First-principles data

When PaPuS4 (#123) is calculated with r2SCAN, the net moment is 0.83 μB per atom.
Measurements on NaYbSe2 (R-3m) find a saturation moment per atom of 0.1225 μB (single crystal, in a saturating field, along c, 0.47 K, pulsed-field magnetization). We ran r2SCAN on NaYbSe2 (#166) and found that its net moment is 0.00 μB per atom.